Calculated properties

DFT (r2SCAN) predicts that Rh₄AlHf₅ [P4/mmm, No. 123] has a mass density of 12.72 g/cm^3, a ⟨dNN⟩ of 2.814 Å, an a-axis lattice constant of 3.349 Å, a lattice parameter c of 15.48 Å and a ⟨d⟩ from the Al site to its 14 NNs of 3.045 Å.

DFT (r2SCAN) gives the (100) MoBe₃N₄ surface [P4̄3m, No. 215] a surface energy γ of 2.38 J m-2.

DFT (r2SCAN) gives ordered Sc₀.₆₂₅Ga₀.₃₇₅N [Immm, No. 71] a lowest optical-branch frequency at the BZ center (negative for an imaginary mode) of -51.10 1/cm.

r2SCAN with the coupling to phonons gives GaPtBa [P2₁3, No. 198] a r2SCAN Sommerfeld coefficient of 6.27 mJ/(mol K²).

Measurements on ScSb (Fm-3m) find a formation enthalpy of -224 kJ/mol (298 K, direct synthesis calorimetry). RPA@r2SCAN gives ScSb [P6₃/mmc, No. 194] an enthalpy of formation of -1.07 eV atom⁻¹.

DFT (r2SCAN) gives Sn₂Ti₄Hf₃ [C2/m, No. 12] a mean Hf Bader volume of 20.9 Å3, a mean Ti Bader volume of 14.9 Å3 and a mean Sn Bader volume of 28.0 Å3.

DFT (r2SCAN) gives In₅AgSc₂ [Pbam, No. 55] a mean net atomic charge of Sc from Bader analysis of 1.39 e, a mean net atomic charge of Ag from Bader analysis of -0.61 e and a mean net atomic charge of In from Bader analysis of -0.44 e.

PET-OMat-S (machine-learned potential) gives AgNb₈ [I4/mmm, No. 139] (+1% biaxial strain in the (001) plane, other dimensions held) (remark: without LO-TO splitting) an ω_max(Γ) of 203 1/cm.

DFT (r2SCAN) gives Ga₃V₂Nb [Cmmm, No. 65] a product of resistivity and electron mean free path along the least favourable axis of 22.1 ×10⁻¹⁶ Ω m².

hybrid DFT (HSE06) gives the (100) Be₂SrPAs surface [I4mm, No. 107] (7.4 Å film) (remark: doubtful: the cells may differ in a second way, such as a distortion that only some of them made, so their differences needn't come from the stated change) a surface electron affinity (EA) of 3.39 eV.

DFT (r2SCAN) gives MoSbF₆ [R3̄, No. 148] a lowest optical-branch frequency at the BZ center (negative for an imaginary mode) of 101.8 1/cm.

r2SCAN+rVV10 gives HfSc₂Sr₃As₆ [C2/m, No. 12] an enthalpy of formation of -1.33 eV atom⁻¹.

r2SCAN+U+rVV10 predicts that O1-NiO₂ has a bulk modulus B of 85 GPa.

r2SCAN with HSE06 band edges gives O vacancy in SrZr6O2F22 [P63mc] (site 2b at 1/3 2/3 0.35, in the growth that favours it most) (remark: further charges may be stable; The perfect crystal gains by a distortion that a defect or a carrier set off in another calculation, so it is probably unstable at 0 K, and these numbers are for the undistorted form) an E_f(q = +2, EF = E_VBM) of -10.43 eV, an E_f(q = +1, EF = E_VBM) of -4.68 eV and an E_f(q = 0, EF = E_VBM) of 0.74 eV.

hybrid DFT (HSE06) predicts that Al₂CoRu₂ [I4/mmm, No. 139] has a net magnetization of 0.60 μB per atom.

DFT (r2SCAN) predicts that BiRh₄Sr₂Sb₃ [P4̄m2, No. 115] has a logarithmic derivative of the magnetic moment with respect to volume of 1.50 and a bulk modulus (K) of 98.9 GPa.

r2SCAN with HSE06 band edges gives a vacant Sn site in SnTiCa₂Si₂O₁₀ [P1̄, No. 2] a no. of unpaired e⁻ (charge -2) of 0.00, a no. of unpaired e⁻ (charge -3) of 1 and a no. of unpaired e⁻ (charge -4) of 0.00.

hybrid DFT (HSE06) gives Fe₃BaCsF₁₂ [C2/c, No. 15] a largest unsigned sphere-projected magnetic moment among iron sites of 4.07 μ_B and a largest unsigned sphere-projected magnetic moment among fluorine sites of 0.12 μ_B.

DFT-PBEsol predicts that Ni₂Sc₇Te₂ [Imm2, No. 44] has an enthalpy of formation of -0.67 eV atom⁻¹.

r2SCAN+rVV10 gives a-HfO₂–Nb₂O₅–SiO₂ (74.3 mol% HfO₂, 9.3 mol% Nb₂O₅, 16.4 mol% SiO₂) (remark: a learned potential made the glass; this method failed its lab check; its conductivities tend to be low) a κAF(600 K) of 0.881 W/mK.

hybrid DFT (HSE06) gives I-42d CuInTe2(110) on I-42d CuGaTe2(110) (remark: this method missed its lab check) a conduction band offset of CuInTe₂ with respect to CuGaTe₂ of -0.40 eV.

hybrid DFT (HSE06) predicts that SnCd₄Ca₅ [P4/mmm, No. 123] has a DOS near EF (about ±0.2 eV) of 0.511 states/eV per atom.

DFT (r2SCAN) gives the (100) surface of Cu2HgIn2S5 [Cm] a surface energy γ of 0.52 J m-2.

r2SCAN and r2SCAN+rVV10 gives CdMgGe₂As₄ [I4̄, No. 82] an εs of 13.8.